formula  symmetry  system  theory  volume [Å³/atom]  experiment
CsPb2MoF8  P-1  -  r²SCAN+U  18.4  -
Rb2InSbI6  R3  -  r²SCAN+rVV10  45.1  -
Ti4In3  P6/mmm  -  r²SCAN  19.1  -
La14AlSn  P4/mmm  -  r²SCAN  34.5  -
AgInTe2  I-42d  -  r²SCAN  34.1  volume 33.02 Å³/atom (diffraction)
bcc SF6  Im-3m  at 8 GPa  HSE06+D3  10.8  SF6 (C2/m) at ambient pressure: volume 12.64 Å³/atom (diffraction)
In2Al2NSb3  Pmm2  -  MS1  26.1  -
TiRhCuGa  F-43m  -  HSE06  13.8  -
TaMoIr4Co2  C2  2 + 2 superlattice  PET-OMat-S (machine-learned potential)  14.0  -
KTl4Np3O12  I4/mmm  -  r²SCAN+U  16.8  -
In4GaP3Sb2  R3m  +1.6% biaxial strain in the (11-20) plane  r²SCAN+D4  28.5  -
Pd9AgBi2  P4/mmm  -  PBEsol  16.2  -